According to r2SCAN+rVV10, Be1 Ge2 P2 (space group P-4) has a magnetic moment per atom of 0.00 μB per atom.
According to DFT-r2SCAN, Hf2 In1 Zr1 (space group I4/mmm) has a K0 of 105 GPa.
According to r2SCAN + SOC, RbFe2Te3 (space group Cmcm) has a magnetocrystalline anisotropy constant of 0.33 MJ/m³ and an E_MAE of 0.19 meV per magnetic atom.
At the DFT-r2SCAN level, Ca2GaAl2 (space group C2/m) shows a gallium 4s occupation number per atom of 1.2, a barycentre of the filled part of the Ga 4s band referenced to the Fermi energy of -6.66 eV, a gallium 4p occupation number per atom of 2.8, a barycentre of the filled part of the Ga 4p band referenced to the Fermi energy of -2.57 eV, an aluminum 3p occupation number per atom of 2.6 and a barycentre of the filled part of the Al 3p band referenced to the Fermi energy of -2.04 eV.
According to r2SCAN+rVV10, Y6SnSb2Te3 (space group C2/m) has a perceptual lightness L* of 65, an a* of 0.00, a CIELAB b* of 0.00 and a CIELAB chroma C* of 0.00.
At the DFT-r2SCAN level, Mn1 Ti1 Zr1 (space group Imma) shows an interband ε2 averaged over 800–2500 nm of 44.
At the DFT-r2SCAN level, Au1 Sc2 (space group P-62m) shows a N(EF) of 0.56 per eV per atom.
At the r2SCAN+U+rVV10 level, MnBrCl (space group C2/m) shows an in-plane conduction-band effective mass of 1.4 m_0, a m*_DOS (electrons) of 5.8 m_0, a conduction-band effective DOS at 300 K of 3.5e+20 cm⁻³, a spacing of the two lowest conduction bands in the spin channel of the CBM of 0.19 eV, an effective mass of holes of 1.8 m_0 and an in-plane hole effective mass of 1.2 m_0.
According to r2SCAN with HSE06 band edges, the N self-interstitial (N_i) in ordered In0.25Al0.75N (space group Cm) has a (+1/+2) thermodynamic transition level above the valence band edge of 0.32 eV, a (+1/+2) thermodynamic transition level below the conduction band edge of 3.18 eV, a (0/+1) thermodynamic transition level above the valence band edge of 1.72 eV, a donor ionization energy (0/+1) of 1.78 eV, an acceptor ionization energy (-1/0) of 2.42 eV and a (-1/0) thermodynamic transition level below the conduction band edge of 1.08 eV.
According to HSE06 + SOC, hole transport in Cu1 O1 S1 Y1 (space group P4/nmm) has a thermoelectric power (TEP) at 300 K with doping of 1e+18 per cubic centimetre of 603 μV/K, a thermoelectric power (TEP) at 300 K with doping of 1e+19 per cubic centimetre of 406 μV/K, a thermoelectric power (TEP) at 300 K with doping of 1e+20 per cubic centimetre of 216 μV/K and a thermoelectric power (TEP) at 300 K with doping of 1e+21 per cubic centimetre of 72 μV/K.
At the DFT-r2SCAN level, Rh4Pt3Cu (space group C2/m) shows an average QTAIM charge of Rh of 0.10 e, an average QTAIM charge of Pt of -0.25 e and an average QTAIM charge of Cu of 0.33 e.
At the HSEsol level, Ir1 Si2 Ti2 (space group Immm) shows an atomic volume of 14.3 Å^3/atom.
At the r2SCAN+rVV10 level, C10H11ClN3O4P (space group P-1) shows a Vzz at the P nucleus of -4.66 ×10²¹ V/m², a η of the EFG at P of 0.15, a Vzz at the Cl nucleus of 34.4 ×10²¹ V/m², a η of the EFG at Cl of 0.12, a Cl NQCC (absolute value) of 68.0 MHz and a max. NQR freq. (Cl) of 34.1 MHz.
At the r2SCAN+U level, a neutral Te vacancy (VTe) in Co1 O6 Sr2 Te1 (space group P21/c) (Te-rich growth conditions) shows an energy of formation with atoms fixed at their unrelaxed positions of 12.91 eV and a change in net magnetic moment of 2 Bohr magnetons.
According to DFT-r2SCAN, Ag1 Au1 O4 Pt1 (space group Imma) has a total DOS at the Fermi energy calculated with SOC of 0.25 per eV per atom.
According to DFT-r2SCAN, tetragonal BaMoO4 has a rate of change of band-gap energy with temperature at 300 K of -1.50 meV/K, a zero-point renormalization of the band gap of -684 meV, an Eg(300 K) − Eg(static lattice) of -971 meV, an Eg(300 K) − Eg(0 K) of -287 meV and an average electronic permittivity εel of 3.40.
At the DFT-r2SCAN level, Al2 Ni2 Zn1 (space group P4/mbm) (remark: metallic, and in good metals electrons carry most of the heat) shows a B/G ratio of 2.03, a compressional wave velocity of 6.26 km s⁻¹, a shear wave velocity of 3.42 km s⁻¹, a vm of 3.81 km s⁻¹, a Debye temperature of 486 K and a theoretical minimum κL of 1.3 W/(m·K).
At the DFT-r2SCAN level, IrCuZn4 (space group Cmcm) shows an E_form of -0.18 eV/atom.
According to r2SCAN+rVV10, As1 Ba6 I3 Se2 (space group C2/m) has a distance between the nearest barium and arsenic atoms of 3.21 Å, a distance between the nearest barium and selenium atoms of 3.25 Å and a distance between the nearest barium and iodine atoms of 3.56 Å.
According to DFT-HSE06, a neutral O vacancy (VO) (next to 1 Hf) in Hf1 La4 O10 Zr1 (space group Amm2) (48-site supercell, all Δμ = 0 relative to the elemental phases) (remark: doubtful) has a formation energy E_f of 6.60 eV.
According to r2SCAN+U+rVV10, F3 Fe1 H9 N3 (space group P21/c) has a fluorine 2p occupation number per atom of 5.7 and a centroid of the occupied F 2p PDOS (E_VBM = 0) of -2.89 eV.
According to AFQMC on cohesion (against r2SCAN), Al1 Cu2 Ga1 Se4 (space group I-4) has a change in cohesive energy on going from DFT to auxiliary-field QMC of 0.05 eV/atom.
At the r2SCAN+rVV10 level, a film of Sb2S3(100) on Ca3GeO(121) shows a work of separation of 1.41 J m-2 and a shortest interatomic distance across the interface of 2.54 Å.
According to r2SCAN+rVV10, C1 F1 La1 O3 (space group P-62m) has a maximum acousto-optic figure of merit M2 for longitudinal waves of 0.54 10⁻¹⁵ s³/kg, a maximum Brillouin figure of merit n⁷p²/(ρv) of 31.9 10⁻⁹ m² s/kg, a pressure dependence of the mean index of refraction d⟨n⟩/dP of 2.33 10⁻³ per GPa and a largest stress-optical coefficient of 2.20 per TPa.
At the DFT-HSE06 level, Sn3(PO4)F3 (space group R3) shows a calculated bandgap energy of 4.92 eV. Experimentally, it has an optical gap of 4.31 eV (at room temperature, by diffuse reflectance, on a powder).
At the r2SCAN+rVV10 level, Pm-3m HoHg(110) on P-3m1 MgCl2(0001) shows a shortest interatomic distance across the interface of 3.32 Å and an interface dipole potential of 0.89 eV.
At the DFT-r2SCAN level, In1 O4 P1 (space group Cmmm) (remark: doubtful: two programs disagree under PBEsol) shows a frequency of the lowest Γ-point optical mode (negative values denote imaginary frequencies) of -139.0 1/cm.
At the r2SCAN + SOC level, hole transport in B4 Mg1 (space group Pnma) (remark: The undoped crystal's own electrons and holes change the coefficient by 10 μV/K or more up to 10¹⁸ per cm³ at 600 K and up to 10¹⁹ at 900 K, and the second set's often at heavier doping and lower temperature too. Those values hang on the gap, and on giving electrons and holes the same relaxation time. r2SCAN usually makes a gap too narrow. HSE06 gives these bands a gap of 0.67 eV) shows a thermoelectric power (TEP) at 900 K with doping of 1e+18 per cubic centimetre of 60 μV/K, a thermoelectric power (TEP) at 900 K with doping of 1e+19 per cubic centimetre of 199 μV/K and a thermoelectric power (TEP) at 900 K with doping of 1e+20 per cubic centimetre of 129 μV/K.
According to DFT-r2SCAN, Bi1 Cd2 K3 O6 (space group C2/m) has a m*_DOS (electrons) of 0.41 m_0, a conduction-band effective DOS at 300 K of 6.6e+18 cm⁻³, a CB1–CB2 separation of 3.16 eV, an effective mass of holes of 3.7 m_0, a hole DOS mass mdh of 8.1 m_0 and a NV (300 K) of 5.7e+20 cm⁻³.
According to DFT-r2SCAN, Hf2 Mo1 Zr1 (space group P4/mmm) has a real part of the dielectric function at 633 nm of -3.4 and an imaginary part of the dielectric function at 633 nm of 16.
At the DFT-r2SCAN level, Al1 Cu3 Te4 (space group P-43m) shows an average QTAIM charge of Cu of 0.16 e, an average QTAIM charge of Al of 1.97 e and an average QTAIM charge of Te of -0.61 e.
According to GFN1-xTB (tight binding), Ge8 Pb1 Sn3 (space group P3m1) has a C44 of 20.01 GPa, a Poisson's ratio νH in the Hill approximation of 0.348, a polycrystalline longitudinal sound velocity of 3.953 km s⁻¹, a vt (polycrystal) of 1.906 km s⁻¹ and a ΘD (elastic) of 211.4 K.